Simulation summary

We ran r²SCAN on Sc4BiAsTe2 (space group P2/m, no. 10) and found that its 3d-projected electron count per Sc site in the occupied bands is 1.9, its barycentre of the filled part of the Sc 3d band referenced to the Fermi energy is -2.73 eV, its 6s-projected electron count per Bi site in the occupied bands is 1.6, its barycentre of the filled part of the Bi 6s band referenced to the Fermi energy is -11.54 eV, its 6p-projected electron count per Bi site in the occupied bands is 4.0 and its barycentre of the filled part of the Bi 6p band referenced to the Fermi energy is -2.97 eV.
We ran r²SCAN on CdInPS (space group R3m, no. 160) (remark: signs depend on the cell's orientation) and found that its frequency-doubling coefficient d33 is 41.7 pm/V, its frequency-doubling coefficient d22 is -30.9 pm/V and its frequency-doubling coefficient d31 is -18.5 pm/V.
We ran HSE06 on SrTcN3 (space group C2/c, no. 15) and found that its computed smallest valence-to-conduction band separation at the same k-point is 2.61 eV and its computed band-gap energy (incl. SOC) is 2.57 eV.
When the (W_Hf + La_Hf) complex in HfZrO4 (space group Pc, no. 7) (chemically ordered alloy) is calculated with r²SCAN (remark: some electrons of La_Hf–W_Hf(-4) may be the host's own), the metastable (3−/4−) thermodynamic transition level above the valence band edge is 4.17 eV.
We ran HSE06 on Cd2NiF6 (space group P42/mnm, no. 136) and found that its computed smallest valence-to-conduction band separation at the same k-point is 4.55 eV.
In experiments on GeS (Pnma), the smallest direct gap is 1.7 eV (single crystal, 20 K, photoreflectance). When orthorhombic GeS (space group Pnma) (on the r2SCAN+rVV10 structure) is calculated with r2SCAN with spin-orbit coupling, the computed smallest valence-to-conduction band separation at the same k-point is 1.31 eV.
We ran r²SCAN on BaCoGa2 (space group Cmcm, no. 63) and found that its site-averaged Co spin moment (incl. induced contributions) is 1.65 Bohr magnetons.
When Ir2ZnGe (space group Fm-3m, no. 225) is calculated with SOGGA, the minimum optical phonon frequency ω_min at the Γ point (imaginary modes negative) is 144.9 cm-1.
We ran r²SCAN on LaRh2Ga (space group R-3m, no. 166) and found that its computed band gap is 0.00 eV.
We ran r2SCAN+rVV10 on CsPdNpTe3 (space group P21/m, no. 11) and found that its barycentre of the filled part of the Np 5f band referenced to the Fermi energy is -1.01 eV, its 5s-projected electron count per Te site in the occupied bands is 1.7, its barycentre of the filled part of the Te 5s band referenced to the Fermi energy is -10.86 eV, its 5p-projected electron count per Te site in the occupied bands is 4.4 and its barycentre of the filled part of the Te 5p band referenced to the Fermi energy is -2.35 eV.
When N on O's site in SnTe3O8 (space group Ia-3) (site 16c at 0.17 0.17 0.17) is calculated with r2SCAN with HSE06 band edges, the ZPL (e⁻ capture at q = 0) is 3.14 eV, the relaxation energy E_rel (electron capture, initial charge 0) is 1.30 eV, the mean phonon energy Eph for capture of an electron by the 0 charge state is 46 meV, the lower bound on the Huang–Rhys factor S for electron capture in charge state 0 is 28.0, the classical barrier for nonradiative electron capture in the 0 charge state is 0.65 eV and the PL peak position for radiative electron capture by the 0 charge state is 1.84 eV.
We ran r2SCAN with HSE06 band edges on H_i in Mg6GeO8 (space group Fm-3m, no. 225) (remark: further charges may be stable) and found that its emission linewidth at 300 K for hole capture by the -1 charge state is 0.81 eV.
When V2RuAg (space group P4/mmm, no. 123) is calculated with r²SCAN, the heat of formation is -0.15 eV atom⁻¹.
When orthorhombic Ge2ON2(010) on top of rhombohedral LiRhO2(0001) is calculated with r2SCAN+rVV10 with HSE06 band edges, the Ev(Ge2ON2) - Ev(LiRhO2) is -0.88 eV and the Ec(Ge2ON2) - Ec(LiRhO2) is 0.19 eV.
When Na_Pb in massicot (PbO) is calculated with r2SCAN+rVV10, against HSE06's band edges, the donor energy level below the bottom of the conduction band is 2.52 eV, the acceptor energy level EA measured from the top of the valence band is 0.55 eV, the deepest defect level measured from the nearest band edge is 0.55 eV, the defect emission peak energy is 1.68 eV and the classical carrier capture barrier ΔEb is 0.97 eV.
When C36H44 (space group P-1, no. 2) is calculated with r2SCAN+rVV10, the electron density-of-states effective mass is 6.9 m_0, the effective DOS Nc (T = 300 K) is 4.6e+20 cm⁻³, the energy distance from the lowest conduction band to the next is 0.33 eV, the mh* is 1.3 m_0, the effective hole mass for density of states calculations is 2.9 m_0 and the valence band effective density of states Nv at 300 K is 1.2e+20 cm⁻³.